Task: estimate the isotropic Eliashberg theory in r²SCAN result for ScCa2O3 in Immm.
Answer: superconducting Tc within the isotropic approximation to Eliashberg theory 0.2 K

Task: estimate the isotropic Eliashberg theory in r²SCAN result for Y4ZrN5 in I4/m.
Answer: superconducting Tc within the isotropic approximation to Eliashberg theory 0.2 K

Q: What does isotropic Eliashberg theory in r²SCAN give for Sc5SeS4 in R-3m?
A: The superconducting Tc within the isotropic approximation to Eliashberg theory is 7.9 K.

Q: What does isotropic Eliashberg theory in PBEsol give for MgZn2-type Tc2Sc?
A: The superconducting Tc within the isotropic approximation to Eliashberg theory is 18.4 K.
When it is measured, the superconducting temperature is 10.9 K.

Q: What does isotropic Eliashberg theory in r²SCAN give for Ti3AlN4 in Pm-3m?
A: The superconducting Tc within the isotropic approximation to Eliashberg theory is 9.7 K.

Task: estimate the isotropic Eliashberg theory in r²SCAN result for V5SiC2 in I4/mcm.
Answer: superconducting Tc within the isotropic approximation to Eliashberg theory 0.0 K

Task: estimate the isotropic Eliashberg theory in r²SCAN result for NbGe2 in P6222.
Answer: superconducting Tc within the isotropic approximation to Eliashberg theory 7.1 K
In the lab, it shows a superconducting temperature of 2 K (roughly, by heat capacity, on a single crystal).

Q: What does isotropic Eliashberg theory in r²SCAN give for Zr3TiN4 in R-3m?
A: The superconducting Tc within the isotropic approximation to Eliashberg theory is 13.1 K.